r²SCAN gives Mg2NiH4 in Fddd, orthorhombic a ρ_calc of 2.88 g/cc, a ΔE vs. competing phases of 145 meV atom⁻¹ and an E_coh of 2.64 eV atom⁻¹. As measured, Mg2NiH4 (C2/c) has a density of 2.685 g/cm³. HSE06@PBE gives K2PdC2 in P-3m1 (+0.5% uniaxial strain along [0001]) a theoretical E_gap of 2.35 eV. As measured, K2PdC2 (P-3m1) has an optical gap of 2.55 eV (at the absorption edge's inflection point, at an unstated temperature, by diffuse reflectance, on a powder). r2SCAN+rVV10 gives ordered Ba0.5Ca0.5As in P-62m, hexagonal a theoretical E_gap of 0.22 eV. PBE gives SmLuO3 in Pnma, orthorhombic a volume per atom of 13.2 A^3/atom.